{"formula": "monoclinic C6H12N2O4", "sg": "P21, No. 4", "xc": "r2SCAN+rVV10", "electron band mass [m0]": 3.30}
{"formula": "monoclinic Ge2N2O", "sg": "Cc, No. 9", "xc": "r²SCAN", "elastic constant C11 [GPa]": 175, "elastic constant C12 [GPa]": 61.6, "elastic constant C13 [GPa]": 58.6, "elastic constant C22 [GPa]": 171, "elastic constant C23 [GPa]": 71.0, "elastic constant C33 [GPa]": 288}
{"formula": "triclinic Ag2Mo2O7", "sg": "P-1, No. 2", "case": "Ag interstitial (Ag_i)", "xc": "HSE06", "remark": "further charges may be stable", "(0/+1) thermodynamic transition level above the valence band edge [eV]": 2.67, "donor ionization energy (0/+1) [eV]": 0.42}
{"formula": "orthorhombic Se2Ti", "sg": "Pbcn, No. 60", "measured": "Se2Ti (P-3m1): volume 21.60 Å³/atom (diffraction)", "xc": "PBEsol", "mean atomic volume [Å³/atom]": 21.0}
{"formula": "orthorhombic Fe2Ni(001) surface", "sg": "Cmcm, No. 63", "case": "outermost layer Fe2Ni, subsurface Fe2Ni", "xc": "r²SCAN", "sphere-integrated magnetic moment of the topmost iron atoms [Bohr magnetons]": 3.13, "sphere-integrated magnetic moment of the topmost nickel atoms [Bohr magnetons]": 0.88}
{"formula": "rhombohedral AgBaBrSe", "sg": "R-3m, No. 166", "xc": "r2SCAN+rVV10", "E_hull [meV per atom]": 84, "cohesive energy of the solid [eV per atom]": 3.92, "ρ_calc [g/cc]": 5.38}
{"formula": "tetragonal Cu2O2Sr", "sg": "I41/amd, No. 141", "case": "(110) biaxial strain, ε = +1%", "measured": "unstrained Cu2O2Sr (I41/amd): a = 5.469, c = 9.826 Å (powder), density 5.51 g/cm³ (single crystal, direct density measurement)", "xc": "HSE06", "lattice constant a [angstrom]": 5.494, "c [angstrom]": 9.933, "ρ_calc [g/cc]": 5.468, "mean nearest-neighbor separation [angstrom]": 1.978, "minimum first-shell distance around Sr [angstrom]": 2.484, "largest Sr–ligand distance in the first coordination shell [angstrom]": 2.747}
{"formula": "monoclinic Al2Co3GaIn", "sg": "C2/m, No. 12", "xc": "r²SCAN", "net magnetization [μB per atom]": 0.17}
{"formula": "ZnBe2Se3", "sg": "Cc", "xc": "r2SCAN+rVV10", "ΔEf [eV per atom]": -0.89}
{"formula": "Ru4Ga", "sg": "I4/m", "xc": "PBEsol", "average DOS within approximately ±0.4 eV of the Fermi level [states/eV per atom]": 1.171}
{"formula": "trigonal Cr2O8PbSr", "sg": "P-3m1, No. 164", "xc": "r²SCAN", "dNN(Cr–O) [angstrom]": 1.61, "dNN(Pb–O) [angstrom]": 2.49, "dNN(Sr–O) [angstrom]": 2.60}
{"formula": "Al4SiO8", "sg": "C2/m", "case": "at 600 K", "xc": "r²SCAN", "50% thermal conductivity accumulation frequency at 100 nm grain size [cm^-1]": 189, "90% thermal conductivity accumulation frequency at 100 nm grain size [cm^-1]": 436}
{"formula": "triclinic As2PtSi3", "sg": "P1, No. 1", "case": "n-type conduction", "xc": "HSE06+SOC", "maximum PF/τ at 300 K with a Seebeck coefficient of at least 100 μV/K in magnitude [×10¹⁰ W/(m K² s)]": 11}
{"formula": "W2B on SiGe(001)", "xc": "r²SCAN", "interfacial energy σ [J m⁻²]": 1.68}
{"formula": "rhombohedral Cl8Co2Cs3", "sg": "R-3m, No. 166", "xc": "r2SCAN+U+rVV10", "average QTAIM charge of Cs [e]": 0.88, "average QTAIM charge of Co [e]": 1.31, "average QTAIM charge of Cl [e]": -0.66}
{"formula": "LaPtGa6", "sg": "P4/mmm", "xc": "r²SCAN", "ε″ (interband, 0.5 eV)": 67, "ε″ (interband, 0.75 eV)": 44, "ε″ (interband, 1 eV)": 35, "ε″ (interband, 1.25 eV)": 31, "ε″ (interband, 1.5 eV)": 24, "ε″ (interband, 2 eV)": 24}